Simulation summary

## In1 Li1 S1 Se1 (Pmm2)
DFT-HSE06 results
formation enthalpy: -1.03 eV per atom

## KO3Br (R3m), (11-20) surface, 11.8 Å film
HSEsol results
computed bandgap: 5.49 eV

## fcc copper
PW91 results
cell volume per atom: 12.0 Å³ per atom
experimental value: volume 11.50 Å³/atom (diffraction)

## dolomite-type LuCr(BO$_{3}$)$_{2}$
DFT-PBE results
crystal density: 5.63 g/cm³
formation energy with respect to competing phases: 8 meV/atom
crystal binding energy relative to isolated atoms: 6.56 eV per atom

## Al1 Sb1 Sr1 Te4 (P2/c)
DFT-r2SCAN results
formation enthalpy: -0.78 eV per atom

## hafnium tin sulfide HfSnS$_{4}$ (I$\bar{4}$)
PET-OMAD-S (machine-learned potential) results
incompressibility: 12 GPa

## Ca1 Cl1 N3 (P2$_{1}$/m)
DFT-r2SCAN results
high-frequency dielectric constant: 3.24
frequency of the lowest-lying optic mode at the zone centre: 102 cm-1
maximum zone-center phonon frequency with LO-TO splitting: 2237 cm-1

## barium aluminum sulfide BaAl$_{4}$S$_{7}$ (Cmm2)
r2SCANh results
formation enthalpy: -1.54 eV per atom